First-principles data

At the HSE06 level, V6Mo3MnCr2 in Cmmm (+2.4% uniaxial strain along [010]) shows a volume of 13.0 Å³/atom.
According to r2SCAN+U, Ni3WO6 in R3 has a volume of 10.3 Å³/atom.
According to r2SCAN+rVV10, Cu6CaGe2 in I4/mmm, No. 139 has a volume of 14.5 Å³/atom.
At the HSE06+D3 level, HfGeS3 in Pnma, No. 62 shows a volume of 21.7 Å³/atom.
According to r2SCAN+rVV10, Sb3Te in Cmcm has a volume of 30.6 Å³/atom.
According to HSEsol, CaTa2O4 in Pbcm has a volume of 12.2 Å³/atom.
According to r2SCAN, MnZn2O3 in Cmc21, No. 36 has a volume of 12.2 Å³/atom.
According to HSEsol, CdMgSeS in P3m1, No. 156 has a volume of 25.1 Å³/atom.
According to PET-OMat-S (machine-learned potential), La2CuSiAl6 in P4mm, No. 99 has a volume of 20.0 Å³/atom.
According to SevenNet-0 (machine-learned potential), Ni4BC in P-3m1, No. 164 (m/n superlattice, m = 2, n = 2) has a volume of 9.4 Å³/atom.
According to r2SCAN, BaAl2O4 in P6322 (+3% uniaxial strain along [0001]) has a volume of 15.1 Å³/atom. When unstrained BaAl2O4 (P6322) is measured, the volume is 14.88 Å³/atom (diffraction).
According to r2SCAN, Au3AlO6 in C2/m, No. 12 (uniaxially strained by +1% along [010]) (remark: doubtful: two programs disagree under PBEsol) has a volume of 12.3 Å³/atom.
At the HSEsol level, InZrHf in P4/nmm, No. 129 shows a volume of 22.6 Å³/atom.
At the SOGGA level, Sc2InS in R-3m shows a volume of 20.1 Å³/atom.
At the r2SCAN level, rutile-type MnF2 shows a volume of 13.0 Å³/atom. In the lab, it shows a volume of 13.10 Å³/atom (diffraction).
According to PBEsol, BaRbAs in P4/nmm, No. 129 has a volume of 42.2 Å³/atom.
According to PBEsol, AgCrNb2 in P4/mmm, No. 123 has a volume of 16.0 Å³/atom.
At the r2SCAN level, D019 Ir3W shows a volume of 14.5 Å³/atom. As measured, Ir3W (P63/mmc) has a volume of 14.35 Å³/atom (diffraction).
According to r2SCAN+rVV10, Bi2MgCa in P4/nmm, No. 129 has a volume of 29.4 Å³/atom.
According to r2SCAN, Rh2KAs2 in I4/mmm, No. 139 has a volume of 21.4 Å³/atom.
At the r2SCAN level, Mo2Cu3O9 in P21/m, No. 11 shows a volume of 14.1 Å³/atom. Experimentally, Mo2Cu3O9 (Pna21) has a volume of 13.74 Å³/atom (diffraction).
At the r2SCAN+rVV10 level, C5H9Cl2N3 in P21/c, No. 14 shows a volume of 10.1 Å³/atom. Measurements on C5H9Cl2N3 (P21/c) find a volume of 10.50 Å³/atom (296 K, diffraction).
At the r2SCAN level, CoNiBe2 in P4/mmm shows a volume of 8.5 Å³/atom.
At the r2SCAN+rVV10 level, VS2 in R3m, No. 160 (uniaxially strained by -1.2% along [1-100]) shows a volume of 17.5 Å³/atom.
At the r2SCAN level, In2Pd3Sc2 in R-3m, No. 166 shows a volume of 19.2 Å³/atom.
According to SevenNet-0 (machine-learned potential), Cu2Au3 in Immm, No. 71 (remark: doubtful: it relaxed to a cell whose proportions differ from the given one's by over 8%) has a volume of 15.7 Å³/atom.
According to r2SCAN, Ni2Co7Sc3 in R-3m, No. 166 has a volume of 13.2 Å³/atom.
At the PET-OMat-S (machine-learned potential) level, MnV2Hf in Immm, No. 71 shows a volume of 14.7 Å³/atom.
At the r2SCAN+U+rVV10 level, CoSbO3 in Pbcm, No. 57 shows a volume of 12.0 Å³/atom.
At the r2SCAN level, Sc3As2Te in I4/mmm, No. 139 shows a volume of 22.1 Å³/atom.
According to PET-OMat-S (machine-learned potential), stannite ZnCu2GeSe4 in I-42m, No. 121 (under biaxial strain of +2.25% in the (110) plane) has a volume of 23.2 Å³/atom. Experimentally, unstrained ZnCu2GeSe4 (I-42m) has a volume of 21.73 Å³/atom (diffraction).
At the r2SCAN+rVV10 level, TmNa3I6 in C2, No. 5 shows a volume of 37.0 Å³/atom.